Compound; Space group; System; Method; Remark; Highest-frequency Γ mode without LO–TO splitting [cm⁻¹]; lab value
Ta4CN; I-4m2; -; GGA-PBEsol; without LO-TO splitting; 698; -
dehydrated dioptase (copper metasilicate); -; -; PBEsol+U; without LO-TO splitting; 1027; -
Bi1 F8 Ir1; P2_1/m, No. 11; -; r²SCAN+rVV10; "has imaginary modes; without LO-TO splitting"; 687; -
Cs1 Na2 Sc3 Se6; Cm, No. 8; -; r²SCAN; without LO-TO splitting; 286; -
Pd4S; P-421c; +1.2% uniaxial strain along [100]; PET-OMat-S (machine-learned potential); without LO-TO splitting; 296; -
ordered Sn0.4Ge0.6; C2/m, No. 12; -; r²SCAN; without LO-TO splitting; 267; -
CO2; P42/mnm; at 4 GPa; HSE06+D3; without LO-TO splitting; 2442; CO2 (alpha-CO2 (cubic), Pa-3): highest zone-centre phonon = 2344 cm⁻¹ (film, 65 K, infrared transmission spectroscopy)
Hf1 In1 Sc2; P4/mmm, No. 123; -; GGA-PBEsol; without LO-TO splitting; 202; -